First-principles data

RbKCl2 (Fm-3m) / r2SCAN / ΔHf -2.19 eV/atom
Sr7V2H2O9 (Immm), double counting: following, kelvin: 600 / PBEsol+DMFT at 600 K / share of the density of states projected onto magnetic ions at the poorer gap edge in dynamical mean-field theory (0 if there is no gap or a wide band sets it) 0.0 %
N2 Ta1 W1 (Imm2) / LDA / near-Fermi-level density of states (DOS, window half-width ≈ 0.2 eV) 0.336 states/eV per atom / avg. Fermi velocity vF 5.629 10⁵ m/s
Ba3 F2 O3 Rb2 (I4/mmm) / r2SCAN / total magnetic moment per atom 0.00 μB/atom
Mo2 O7 Tl2 (C2/c) / r2SCAN+rVV10 / ΔHf -1.81 eV/atom
lonsdaleite silicon, biaxially strained by -1.5% in the (101̄0) plane / r2SCAN / c lattice constant 6.241 Å / D_calc 2.373 g/cm³ / average nearest-neighbour interatomic distance 2.331 Å / distance from silicon to the closest atom in its first coordination shell 2.331 Å / maximum distance from Si to its first-shell neighbors 2.345 Å / out-of-plane strain ε⊥ for the (101̄0) orientation 0.698 %; vs experiment: unstrained Si (α): density = 2.33 g/cm³ (298 K); unstrained Si (δ, hP4, P63/mmc): a = 3.8, c = 6.28 Å (metastable, decompressed from β-Si)
Ag8 S1 (F4̄3m) / PBEsol / mean atomic volume 19.4 Å³ per atom
I-copper tungsten sulfide / r2SCAN+rVV10 / calculated band gap Eg 1.61 eV; vs experiment: band gap = 2.1 eV (powder, diffuse reflectance)